{"compound": "a-HfO2 with a largely disordered Ca3Au overlayer, with 7 O/nm² at the interface", "method": "r²SCAN", "remark": "a learned potential made the glass; this method failed its lab check", "Φm,eff [eV]": 3.303}
{"compound": "monoclinic Sc3TaO7", "space_group": "C2/m", "method": "r²SCAN", "bulk elastic modulus [GPa]": 158}
{"compound": "Sr2B5O9(OH)·H2O", "space_group": "P1", "system": "O vacancy, site 1a at 0.44 0.85 0.92", "method": "HSE06", "remark": "further charges may be stable", "(0/2+) level relative to the valence band maximum [eV]": 3.88, "(0/2+) level's depth below the conduction band minimum [eV]": 3.07}
{"compound": "tetragonal CoNiIr4", "space_group": "P4/mmm", "method": "PBEsol", "elastic constant C13 [GPa]": 229.2, "elastic constant C33 [GPa]": 453.2, "elastic constant C44 [GPa]": 229.0, "maximum site-projected spin moment [μB]": 1.202, "Hill-averaged Poisson ratio": 0.255, "longitudinal sound speed in the polycrystalline material [km s⁻¹]": 5.505}
{"compound": "tetragonal V3TiRh2", "space_group": "P4mm", "method": "PBEsol", "elastic constant C33 [GPa]": 324.0, "elastic constant C44 [GPa]": 85.96, "Hill-averaged Poisson ratio": 0.355, "longitudinal sound speed in the polycrystalline material [km s⁻¹]": 6.111, "polycrystalline shear wave velocity [km s⁻¹]": 2.894, "Debye temperature derived from elastic moduli [K]": 406.7}
{"compound": "orthorhombic C6H11N2O4P", "space_group": "C2221", "method": "r²SCAN+rVV10", "carbon 2p occupation number per atom": 2.6, "barycentre of the filled part of the C 2p band referenced to the valence band edge Ev [eV]": -4.80, "hydrogen 1s occupation number per atom": 0.7, "barycentre of the filled part of the H 1s band referenced to the valence band edge Ev [eV]": -4.98, "phosphorus 3p occupation number per atom": 1.8, "barycentre of the filled part of the P 3p band referenced to the valence band edge Ev [eV]": -6.41}
{"compound": "PtGaGe", "space_group": "F-43m", "method": "r²SCAN", "CIELAB lightness L*": 78, "CIELAB red-green coordinate a*": 5, "colour coordinate b*": 3, "CIELAB chroma C*": 5}
{"compound": "m-LaNbO4", "system": "biaxially strained by +1.2% in the (001) plane", "expt.": "LaNbO4 (C2/c): optical gap = 4.35 eV (from a fit that allows for excitons, at an unstated temperature, by diffuse reflectance, on a powder)", "method": "HLE17", "calculated minimum vertical band gap [eV]": 3.106}
{"compound": "monoclinic Ga2Sn2O5", "space_group": "P21/c", "method": "r²SCAN", "formation energy per atom [eV atom⁻¹]": -1.74}
{"compound": "orthorhombic HfZr2Ni", "space_group": "Cmcm", "method": "r²SCAN", "real dielectric function ε1(633 nm)": -4.5, "absorptive part ε2 of the complex permittivity for 633 nm light": 24}
{"compound": "Hf6AlGaN2", "space_group": "Amm2", "system": "+1.6% uniaxial strain along [001], other dimensions held", "method": "r²SCAN", "average distance from each atom to its closest neighbor [Å]": 2.360, "minimum first-shell distance around Hf [Å]": 2.242, "first-shell Hf bond distance (max.) [Å]": 2.265}
{"compound": "cubic TaNiRuZn", "space_group": "F-43m", "method": "r²SCAN", "absorptive part of the interband relative permittivity at 0.5 eV": 53, "absorptive part of the interband relative permittivity at 0.75 eV": 29, "absorptive part of the interband relative permittivity at 1 eV": 9.1, "absorptive part of the interband relative permittivity at 1.25 eV": 16, "absorptive part of the interband relative permittivity at 1.5 eV": 26, "absorptive part of the interband relative permittivity at 2 eV": 26}
{"compound": "tetragonal CrCu3", "space_group": "I4/mmm", "method": "mBEEF", "near-Fermi-level density of states (DOS, window half-width ≈ 0.4 eV) [states/eV per atom]": 0.268, "maximum site-projected spin moment [μB]": 3.657}
{"compound": "tetragonal Sr2Ni4Ga3Sn", "space_group": "P-4m2", "method": "r²SCAN", "CIELAB lightness L*": 82, "CIELAB red-green coordinate a*": 0.00, "colour coordinate b*": 10, "CIELAB chroma C*": 10}
{"compound": "Ca3AuN", "space_group": "Pm-3m", "method": "r²SCAN", "elastic stiffness C11 [GPa]": 119, "elastic stiffness C12 [GPa]": 30.4, "elastic stiffness C44 [GPa]": 25.3}
{"compound": "trigonal BaV2CoO8(10-10) surface", "space_group": "P-3", "system": "8.9 Å thick", "method": "HSE06", "remark": "doubtful: this k-mesh is coarse for a metal", "surface IP [eV]": 8.57}
{"compound": "rhombohedral Ag5Sn", "space_group": "R32", "method": "r²SCAN", "softest optical mode frequency at q = 0 (negative if unstable) [cm⁻¹]": 64.87}
{"compound": "a-Si-Sr-Al-O-N (cation ratio Si:Sr:Al = 65:21:14, N/(N+O) = 0.4)", "method": "r²SCAN+rVV10", "remark": "a learned potential made the glass; this method failed its lab check; its conductivities tend to be low", "thermal conductivity at 100 K from Allen-Feldman theory [W m⁻¹ K⁻¹]": 0.365, "thermal conductivity at 150 K from Allen-Feldman theory [W m⁻¹ K⁻¹]": 0.526, "thermal conductivity at 200 K from Allen-Feldman theory [W m⁻¹ K⁻¹]": 0.643, "thermal conductivity at 250 K from Allen-Feldman theory [W m⁻¹ K⁻¹]": 0.730, "thermal conductivity at 400 K from Allen-Feldman theory [W m⁻¹ K⁻¹]": 0.884, "thermal conductivity at 500 K from Allen-Feldman theory [W m⁻¹ K⁻¹]": 0.938}
{"compound": "cubic Co(111) surface", "space_group": "Fm-3m", "system": "14.0 Å thick", "expt.": "Co (Fm-3m): mean surface energy = 2.282 J/m² (high temperature, near melting point)", "method": "r²SCAN", "remark": "doubtful: it includes the strain energy of another functional's geometry", "surface energy σ [J m-2]": 2.31}
{"compound": "LiTlThTe3", "space_group": "Cmcm", "method": "r²SCAN+rVV10", "tellurium 5s occupation number per atom": 1.7, "barycentre of the filled part of the Te 5s band referenced to the valence band edge Ev [eV]": -10.05, "tellurium 5p occupation number per atom": 4.5, "barycentre of the filled part of the Te 5p band referenced to the valence band edge Ev [eV]": -1.59}
{"compound": "orthorhombic ordered Na0.5Li0.5CrSe2", "space_group": "Imma", "method": "r²SCAN", "distance to the convex hull [meV atom⁻¹]": 32, "atomisation energy per atom [eV atom⁻¹]": 3.55, "density ρ [g/cm³]": 4.80}
{"compound": "orthorhombic YPdZn2", "space_group": "Cmcm", "method": "r²SCAN", "real dielectric function ε1(633 nm)": -9.0, "absorptive part ε2 of the complex permittivity for 633 nm light": 14}
{"compound": "monoclinic C16H13Cl2N3S", "space_group": "C2/c", "method": "r²SCAN+rVV10", "principal component of the electric field gradient at the sulfur site [×10²¹ V/m²]": -18.4, "EFG asymmetry (S)": 0.99, "absolute value of the nuclear quadrupole coupling constant of sulfur [MHz]": 30.9, "highest nuclear quadrupole resonance frequency of sulfur [MHz]": 17.8, "principal component of the electric field gradient at the chlorine site [×10²¹ V/m²]": 36.1, "EFG asymmetry (Cl)": 0.07}
{"compound": "monoclinic NbCo3NiAg", "space_group": "Cm", "system": "Cm chemical order, 33% hetero-pairs", "method": "MACE-MPA-0 (machine-learned potential)", "atomic volume [Å³ per atom]": 12.8}
{"compound": "orthorhombic Co14NiPd", "space_group": "Amm2", "method": "r²SCAN", "site-resolved magnetic moment (Ni) [μB]": 0.80, "site-resolved magnetic moment (Pd) [μB]": 0.35}
{"compound": "orthorhombic ordered CdHf0.5Zr0.5N2", "space_group": "Imma", "system": "Imma chemical order, 46% hetero-pairs", "method": "PBEsol", "relative energy vs. P2/m ordering [meV atom⁻¹]": 4.921}
{"compound": "tetragonal ordered Sc0.25In0.25Al0.5N", "space_group": "P-4m2", "method": "PET-OMat-S (machine-learned potential)", "bulk elastic modulus [GPa]": 156}
{"compound": "tetragonal ordered Hf0.5Zr1.5Pd", "space_group": "P4mm", "system": "external pressure of 4 GPa", "method": "MS-B86bl", "near-Fermi-level density of states (DOS, window half-width ≈ 0.2 eV) [states/eV per atom]": 0.645}
{"compound": "tetragonal TiPt6Pd", "space_group": "P4/mmm", "system": "external pressure of 5 GPa", "method": "PBEsol", "softest optical mode frequency at q = 0 (negative if unstable) [cm⁻¹]": 90.77}
{"compound": "tetragonal Ti2VZnN", "space_group": "P4/mmm", "method": "r²SCAN", "absolute value of the nuclear quadrupole coupling constant of vanadium [MHz]": 12.9, "highest nuclear quadrupole resonance frequency of vanadium [MHz]": 2.76, "principal component of the electric field gradient at the zinc site [×10²¹ V/m²]": -0.04, "EFG asymmetry (Zn)": 0.00, "absolute value of the nuclear quadrupole coupling constant of zinc [MHz]": 0.130, "highest nuclear quadrupole resonance frequency of zinc [MHz]": 0.039}
{"compound": "orthorhombic CsYHgSe3", "space_group": "Cmcm", "method": "r²SCAN+rVV10", "elastic stiffness C11 [GPa]": 63.8, "elastic stiffness C12 [GPa]": 16.8, "elastic stiffness C13 [GPa]": 12.3, "elastic stiffness C22 [GPa]": 36.6, "elastic stiffness C23 [GPa]": 11.7, "elastic stiffness C33 [GPa]": 83.6}
{"compound": "CaLa2InN", "space_group": "P4/mmm", "method": "r²SCAN+rVV10", "minimum calcium–nitrogen bond distance d_min [Å]": 2.47, "minimum lanthanum–nitrogen bond distance d_min [Å]": 2.56, "minimum lanthanum–indium bond distance d_min [Å]": 3.55}